## BaZnBi2 (I4/mmm)
r²SCAN+rVV10 results
calculated band gap including spin-orbit coupling: 0.00 eV
measured: band gap = 0 eV (a metal, no gap)

## LaNi2GeP (I4mm)
r2SCAN results
average QTAIM atomic volume of La: 20.2 Å^3
average QTAIM atomic volume of Ni: 12.9 Å^3
average QTAIM atomic volume of Ge: 17.7 Å^3
average QTAIM atomic volume of P: 18.1 Å^3

## P212121 BaGeO3(001) on P42/mnm TiO2(101), fit 2
r²SCAN+rVV10 with HSE06 band edges results
valence band offset of BaGeO3 with respect to TiO2: -1.61 eV
conduction band offset of BaGeO3 with respect to TiO2: 0.521 eV

## m-ZrO2, C(O)-Nb(Zr) complex
HSE06 results
remark: the host may rearrange around C_O–Nb_Zr(+5); C_O–Nb_Zr(+5) may not be converged
trap level E_t − E_v (3+/5+): 2.34 eV
trap depth E_c − E_t (3+/5+): 2.86 eV

## TiTe3 (P2_1/m)
r²SCAN+rVV10 results
λ_dip (reflectance): 630 nm
R at the reflectance dip: 43 %

## PbGe3Si (Imm2)
r2SCAN results
lowest zone-centre optic mode frequency (negative when imaginary): 32.95 cm⁻¹

## YbOCl (R-3m), [11-20] axis strained uniaxially by -3%
r²SCAN+D3(BJ) results
cell volume per atom: 18 Å3/atom

## ordered Mg0.25Cd0.75S (P-43m), Li(Mg) defect
r²SCAN+rVV10 with HSE06 band edges results
zero-phonon energy for electron capture at a centre of charge 0: 2.20 eV
relaxation energy for electron capture in charge state 0: 0.67 eV
mean phonon energy of the q → q − 1 electron-capture transition with q = 0: 22 meV
lower bound on the Huang–Rhys factor S for electron capture in charge state 0: 29.8
classical ΔE_b for nonradiative electron capture at charge 0: 0.87 eV
PL band maximum ħω_max for radiative capture of a CBM electron in charge state 0: 1.53 eV

## Mo2Si (P-3m1)
RPA@r²SCAN results
formation energy per atom: 0.0 eV atom⁻¹

## Ba2Y2O5 (C2/m)
r2SCAN results
formation energy per atom: -3.4 eV atom⁻¹

## Sc6PSe2S3 (C2/m)
r2SCAN results
remark: metallic, and in good metals electrons carry most of the heat
Pugh's ratio B/G: 1.64
v_l: 6.47 km s⁻¹
shear wave velocity: 3.75 km s⁻¹
average acoustic velocity: 4.16 km s⁻¹
Θ_D: 466 K
κ_ph,min: 1.1 W m⁻¹ K⁻¹

## ordered Si0.5Ge0.375Sn0.125 (Pmm2), +1.5% isotropic strain within the (010) plane
r2SCAN results
lowest zone-centre optic mode frequency (negative when imaginary): 79.27 cm⁻¹

## Ag9Cu (Pmmm), (110) slab, d_slab = 9.3 Å
HSE06 results
remark: doubtful: it includes the strain energy of another functional's geometry
specific surface energy: 0.8 J/m^2

## TbTaO4 (C2/c), F on O's site, site 8f at 0.16 0.29 0.66
r²SCAN with HSE06 band edges results
ZPL (h⁺ capture at q = 0): 4.38 eV
lattice relaxation energy for hole capture by the 0 charge state: 1.03 eV
mean phonon energy of the q → q + 1 hole-capture transition with q = 0: 74 meV
S (Huang–Rhys, lower bound) for h⁺ capture at q = 0: 13.9
classical activation energy for non-radiative capture of a hole by the defect with charge 0: 2.75 eV
E_em (radiative h⁺ capture, initial charge 0): 3.36 eV

## Y8As3PS3 (R-3m)
r2SCAN results
yttrium 4d density of states at the Fermi energy per eV per yttrium atom: 0.70
arsenic 4s density of states at the Fermi energy per eV per arsenic atom: 0.003
arsenic 4p density of states at the Fermi energy per eV per arsenic atom: 0.10
phosphorus 3p density of states at the Fermi energy per eV per phosphorus atom: 0.042
sulfur 3p density of states at the Fermi energy per eV per sulfur atom: 0.072

## K2Ti4O9 (C2/m)
r2SCAN results
Pugh's ratio B/G: 2.06
v_l: 6.11 km s⁻¹
shear wave velocity: 3.32 km s⁻¹
average acoustic velocity: 3.70 km s⁻¹
Θ_D: 465 K
κ_ph,min: 1.3 W m⁻¹ K⁻¹

## MgFeF6 (P-1), T = 300 K
r²SCAN+U results
phonon frequency below which 50% of the heat is carried for a grain size of 100 nm: 79 cm⁻¹
phonon frequency below which 90% of the heat is carried for a grain size of 100 nm: 312 cm⁻¹

## hexagonal LaCl3 (P63/m)
r²SCAN+rVV10 results
Pugh's ratio B/G: 1.97
v_l: 4.07 km s⁻¹
shear wave velocity: 2.24 km s⁻¹
average acoustic velocity: 2.50 km s⁻¹
Θ_D: 250 K
κ_ph,min: 0.54 W m⁻¹ K⁻¹
measured: Debye temperature = 239 K (calorimetric, relaxation calorimetry)

## Ti4GaSn (P-6m2)
r2SCAN results
cell volume per atom: 17 Å3/atom

## CaCuMgF6 (P-31c)
r2SCAN results
magnetic moment: 0.1 μ_B/atom

## ordered Cd0.5Hg0.25Mg0.25Te (Pmm2)
r²SCAN+D3(BJ)+SOC results
formation energy per atom: -0.6 eV atom⁻¹

## K2SCl6 (Fm-3m)
r2SCAN results
cell volume per atom: 26 Å3/atom

## CeTaC2 (R-3m)
r2SCAN results
formation energy per atom: -0.5 eV atom⁻¹

## ordered CuAlTe0.5S1.5 (C2), (001) slab, top layer Cu, then Te, from the bulk band edges
r2SCAN results
VBM depth below vacuum: 5.1 eV